Calculated properties

chalcopyrite LiGaTe₂; GGA-PBEsol; average linear thermal expansion coefficient at 300 K 9.265 10⁻⁶/K; mean Gruneisen parameter ⟨γ⟩ (300 K) 0.620; Cp at 300 K 93.48 J/(mol K); entropy at 298.15 K 154.04 J/(mol K) [observed: linear thermal expansion coefficient 9.8 10⁻⁶/K (chalcopyrite, 303 to 563 K, variable-temperature powder XRD)]
Al1 Cu2 In1 Te4 (I4̄); PET-OMAD-S (machine-learned potential); average linear thermal expansion coefficient at 300 K 8.156 10⁻⁶/K; mean Gruneisen parameter ⟨γ⟩ (300 K) 0.906; Cp at 300 K 191.92 J/(mol K); entropy at 298.15 K 327.76 J/(mol K)
Ca1 P4 Pd4 Sr1 (Cmmm); GGA-PBEsol; average linear thermal expansion coefficient at 300 K 14.65 10⁻⁶/K; mean Gruneisen parameter ⟨γ⟩ (300 K) 2.307; Cp at 300 K 241.2 J/(mol K); entropy at 298.15 K 333.3 J/(mol K)
Br1 Cl3 H4 Sr4 (I4mm); PET-OMAD-S (machine-learned potential); average linear thermal expansion coefficient at 300 K 21.79 10⁻⁶/K; mean Gruneisen parameter ⟨γ⟩ (300 K) 1.651; Cp at 300 K 228.6 J/(mol K); entropy at 298.15 K 325.4 J/(mol K)
As1 B4 N3 (P4̄3m); PET-OMAD-S (machine-learned potential); average linear thermal expansion coefficient at 300 K 4.384 10⁻⁶/K; mean Gruneisen parameter ⟨γ⟩ (300 K) 1.276; Cp at 300 K 101.60 J/(mol K); entropy at 298.15 K 60.264 J/(mol K)
L10 CuPd; GGA-PBEsol; average linear thermal expansion coefficient at 300 K 12.17 10⁻⁶/K; mean Gruneisen parameter ⟨γ⟩ (300 K) 2.188; Cp at 300 K 49.34 J/(mol K); entropy at 298.15 K 69.58 J/(mol K)
Ag (Fm3̄m), at 6 GPa; PET-OMAD-S (machine-learned potential); average linear thermal expansion coefficient at 300 K 12.49 10⁻⁶/K; mean Gruneisen parameter ⟨γ⟩ (300 K) 2.046; Cp at 300 K 24.64 J/(mol K); entropy at 298.15 K 38.34 J/(mol K) [observed: Ag (Fm-3m) at ambient pressure: linear thermal expansion coefficient 19.5 10⁻⁶/K (273 to 373 K, mean coefficient); Ag (close-packed, Fm-3m) at ambient pressure: Grüneisen parameter 2.4; Ag (fcc, Fm-3m) at ambient pressure: heat capacity 25.1 J/(mol K) (293 K), standard entropy 42.6 J/(mol K) (298 K)]
B2 MgPd; GGA-PBEsol; average linear thermal expansion coefficient at 300 K 14.80 10⁻⁶/K; mean Gruneisen parameter ⟨γ⟩ (300 K) 1.880; Cp at 300 K 47.92 J/(mol K); entropy at 298.15 K 64.36 J/(mol K)
Li8 S1 Te3 (Pm3̄m); PET-OMAD-S (machine-learned potential); average linear thermal expansion coefficient at 300 K 25.98 10⁻⁶/K; mean Gruneisen parameter ⟨γ⟩ (300 K) 1.202; Cp at 300 K 274.2 J/(mol K); entropy at 298.15 K 339.1 J/(mol K)
defect chalcopyrite ZnGa2Se4 (I-4); GGA-PBEsol; average linear thermal expansion coefficient at 300 K 8.630 10⁻⁶/K; mean Gruneisen parameter ⟨γ⟩ (300 K) 0.665; Cp at 300 K 165.90 J/(mol K); entropy at 298.15 K 253.82 J/(mol K) [observed: ZnGa2Se4 (phase not stated): heat capacity 166.6 J/(mol K) (300 K, smoothed values)]
Li5Mg3 (Cmmm); PET-OMAD-S (machine-learned potential); average linear thermal expansion coefficient at 300 K 33.61 10⁻⁶/K; mean Gruneisen parameter ⟨γ⟩ (300 K) 1.166; Cp at 300 K 187.04 J/(mol K); entropy at 298.15 K 220.16 J/(mol K)
galena (PbS), at 1 GPa; DFT-LDA; average linear thermal expansion coefficient at 300 K 14.52 10⁻⁶/K; mean Gruneisen parameter ⟨γ⟩ (300 K) 1.872; Cp at 300 K 49.24 J/(mol K); entropy at 298.15 K 85.18 J/(mol K) [observed: PbS (Fm-3m) at ambient pressure: linear thermal expansion coefficient 20 10⁻⁶/K (298 K); PbS (NaCl type, Fm-3m) at ambient pressure: Grüneisen parameter 2; PbS (cubic, Fm-3m) at ambient pressure: standard entropy 91.3 J/(mol K) (298 K); PbS (galena, Fm-3m) at ambient pressure: heat capacity 49.6 J/(mol K) (273 K)]
AlB2-type TaB₂; PET-OMAD-S (machine-learned potential); average linear thermal expansion coefficient at 300 K 8.201 10⁻⁶/K; mean Gruneisen parameter ⟨γ⟩ (300 K) 2.133; Cp at 300 K 51.03 J/(mol K); entropy at 298.15 K 48.69 J/(mol K) [observed: linear thermal expansion coefficient 8.4 10⁻⁶/K (293 to 1923 K), heat capacity 48.12 J/(mol K) (298.15 K), standard entropy 46 J/(mol K) (hexagonal, 298 K)]
rock-salt PbTe; GGA-PBEsol; average linear thermal expansion coefficient at 300 K 18.51 10⁻⁶/K; mean Gruneisen parameter ⟨γ⟩ (300 K) 2.062; Cp at 300 K 51.06 J/(mol K); entropy at 298.15 K 109.16 J/(mol K) [observed: linear thermal expansion coefficient 19.8 10⁻⁶/K (300 K), Grüneisen parameter 2.03 (rocksalt, X-ray diffraction), heat capacity 12.08 cal/(mol K) (298 K), standard entropy 110 J/(mol K) (298 K)]
Ga4Sb3P (P-43m); PET-OMAD-S (machine-learned potential); average linear thermal expansion coefficient at 300 K 6.736 10⁻⁶/K; mean Gruneisen parameter ⟨γ⟩ (300 K) 0.736; Cp at 300 K 188.40 J/(mol K); entropy at 298.15 K 289.84 J/(mol K)
B2 RhAl (Pm3̄m); GGA-PBEsol; average linear thermal expansion coefficient at 300 K 8.610 10⁻⁶/K; mean Gruneisen parameter ⟨γ⟩ (300 K) 1.946; Cp at 300 K 45.44 J/(mol K); entropy at 298.15 K 50.18 J/(mol K)
cubic BaCl₂; DFT-LDA; average linear thermal expansion coefficient at 300 K 18.46 10⁻⁶/K; mean Gruneisen parameter ⟨γ⟩ (300 K) 1.642; Cp at 300 K 74.13 J/(mol K); entropy at 298.15 K 117.60 J/(mol K) [observed: BaCl2 (C23, Pnma): heat capacity 75.3 J/(mol K) (298 K); BaCl2 (Pnma): standard entropy 123.7 J/(mol K) (298.15 K, evaluated compilation)]
body-centered cubic K; GGA-PBEsol (remark: doubtful); average linear thermal expansion coefficient at 300 K 63.56 10⁻⁶/K; mean Gruneisen parameter ⟨γ⟩ (300 K) 1.194; Cp at 300 K 27.07 J/(mol K); entropy at 298.15 K 62.33 J/(mol K) [observed: linear thermal expansion coefficient 83 10⁻⁶/K (295 K), Grüneisen parameter 1.3 (bcc), heat capacity 29 J/(mol K) (293 K, listed as c_v), standard entropy 64.7 J/(mol K) (298.15 K, evaluated compilation)]
B3 Ga1 P4 (P4̄3m); PET-OMAD-S (machine-learned potential); average linear thermal expansion coefficient at 300 K 3.809 10⁻⁶/K; mean Gruneisen parameter ⟨γ⟩ (300 K) 0.726; Cp at 300 K 139.44 J/(mol K); entropy at 298.15 K 117.12 J/(mol K)
zinc-blende ZnSe (F4̄3m); GGA-PBEsol; average linear thermal expansion coefficient at 300 K 7.069 10⁻⁶/K; mean Gruneisen parameter ⟨γ⟩ (300 K) 0.793; Cp at 300 K 47.52 J/(mol K); entropy at 298.15 K 72.50 J/(mol K) [observed: linear thermal expansion coefficient 7 10⁻⁶/K (300 K), Grüneisen parameter 0.75 (high-temperature value, thermal expansion), heat capacity 49 J/(mol K) (sphalerite), standard entropy 71.1 J/(mol K) (cubic, 298 K)]
As2 Mg1 Na2 Zn1 (P4̄m2); GGA-PBEsol; average linear thermal expansion coefficient at 300 K 22.35 10⁻⁶/K; mean Gruneisen parameter ⟨γ⟩ (300 K) 1.406; Cp at 300 K 145.98 J/(mol K); entropy at 298.15 K 212.04 J/(mol K)
MoSi2-type OsAl₂; PET-OMAD-S (machine-learned potential); average linear thermal expansion coefficient at 300 K 7.806 10⁻⁶/K; mean Gruneisen parameter ⟨γ⟩ (300 K) 1.672; Cp at 300 K 65.70 J/(mol K); entropy at 298.15 K 71.16 J/(mol K)
coloradoite (HgTe); GGA-PBEsol; average linear thermal expansion coefficient at 300 K 5.622 10⁻⁶/K; mean Gruneisen parameter ⟨γ⟩ (300 K) 0.605; Cp at 300 K 49.14 J/(mol K); entropy at 298.15 K 106.20 J/(mol K) [observed: linear thermal expansion coefficient 4 10⁻⁶/K, Grüneisen parameter 0.46 (high-temperature value, thermal expansion), heat capacity 53.16 J/(mol K) (300 K, handbook value), standard entropy 25.5 cal/(mol K) (298 K)]
rock-salt NaH; GGA-PBEsol (remark: doubtful); average linear thermal expansion coefficient at 300 K 34.92 10⁻⁶/K; mean Gruneisen parameter ⟨γ⟩ (300 K) 1.222; Cp at 300 K 35.60 J/(mol K); entropy at 298.15 K 38.08 J/(mol K) [observed: linear thermal expansion coefficient 64 10⁻⁶/K (295 K, quoted from Handbook of Physical Quantities), heat capacity 36.4 J/(mol K) (298.15 K, evaluated compilation), standard entropy 40 J/(mol K) (298.15 K, evaluated compilation)]